Simulation summary

- IrPt (No. 166): PBEsol lowest ω_opt(Γ) (< 0 if imaginary) 111.5 cm^-1, mean coefficient of linear thermal expansion at T = 300 K 7.241 ppm/°C, linear thermal expansivity normal to the c-axis at 300 K 6.816 ppm/°C, linear thermal expansion coefficient parallel to the c axis at 300 K 8.093 ppm/°C, heat-capacity-weighted average of the mode Grüneisen parameters at 300 K 2.584, isobaric heat capacity C_p at T = 300 K 50.80 J/(mol K)
- Ag2AlGaS4 (No. 82): r2SCAN lowest ω_opt(Γ) (< 0 if imaginary) 35.15 cm^-1, mean coefficient of linear thermal expansion at T = 300 K 5.671 ppm/°C, heat-capacity-weighted average of the mode Grüneisen parameters at 300 K 0.682, isobaric heat capacity C_p at T = 300 K 178.96 J/(mol K), 298.15 K entropy 260.24 J/(mol K)
- B2PAs (I-42d): r2SCAN lowest ω_opt(Γ) (< 0 if imaginary) 224.4 cm^-1, mean coefficient of linear thermal expansion at T = 300 K 3.366 ppm/°C, linear thermal expansivity normal to the c-axis at 300 K 3.396 ppm/°C, linear thermal expansion coefficient parallel to the c axis at 300 K 3.308 ppm/°C, heat-capacity-weighted average of the mode Grüneisen parameters at 300 K 0.762, isobaric heat capacity C_p at T = 300 K 63.16 J/(mol K)
- AlLa3O (No. 221): r2SCAN lowest ω_opt(Γ) (< 0 if imaginary) 90.89 cm^-1, mean coefficient of linear thermal expansion at T = 300 K 10.11 ppm/°C, heat-capacity-weighted average of the mode Grüneisen parameters at 300 K 1.384, isobaric heat capacity C_p at T = 300 K 120.70 J/(mol K), 298.15 K entropy 188.45 J/(mol K)
- AlN2Sc (No. 10): PBEsol lowest ω_opt(Γ) (< 0 if imaginary) 169.4 cm^-1, mean coefficient of linear thermal expansion at T = 300 K 8.764 ppm/°C, heat-capacity-weighted average of the mode Grüneisen parameters at 300 K 1.957, isobaric heat capacity C_p at T = 300 K 73.36 J/(mol K), 298.15 K entropy 56.68 J/(mol K)
- CoSi (No. 12): PBEsol (remark: doubtful: it relaxed to a cell whose proportions differ from the given one's by over 8%) lowest ω_opt(Γ) (< 0 if imaginary) 228.0 cm^-1, mean coefficient of linear thermal expansion at T = 300 K 9.962 ppm/°C, linear thermal expansivity normal to the c-axis at 300 K 7.895 ppm/°C, linear thermal expansion coefficient parallel to the c axis at 300 K 14.10 ppm/°C, heat-capacity-weighted average of the mode Grüneisen parameters at 300 K 1.904, isobaric heat capacity C_p at T = 300 K 45.10 J/(mol K); vs observed: CoSi (P213): linear thermal expansion coefficient 10.4 10⁻⁶/K (300 K, dilatometry), linear thermal expansion coefficient 11.1 10⁻⁶/K (293 to 1073 K), heat capacity 44.335 J/(mol K) (298.15 K)
- RhSnV (No. 216): r2SCAN lowest ω_opt(Γ) (< 0 if imaginary) 200.0 cm^-1, mean coefficient of linear thermal expansion at T = 300 K 7.138 ppm/°C, heat-capacity-weighted average of the mode Grüneisen parameters at 300 K 1.642, isobaric heat capacity C_p at T = 300 K 70.44 J/(mol K), 298.15 K entropy 93.57 J/(mol K)
- As2CuGa3Se2 (No. 115): PET-OMAD-S (machine-learned potential) lowest ω_opt(Γ) (< 0 if imaginary) 57.25 cm^-1, mean coefficient of linear thermal expansion at T = 300 K 7.797 ppm/°C, heat-capacity-weighted average of the mode Grüneisen parameters at 300 K 0.857, isobaric heat capacity C_p at T = 300 K 189.12 J/(mol K), 298.15 K entropy 282.72 J/(mol K)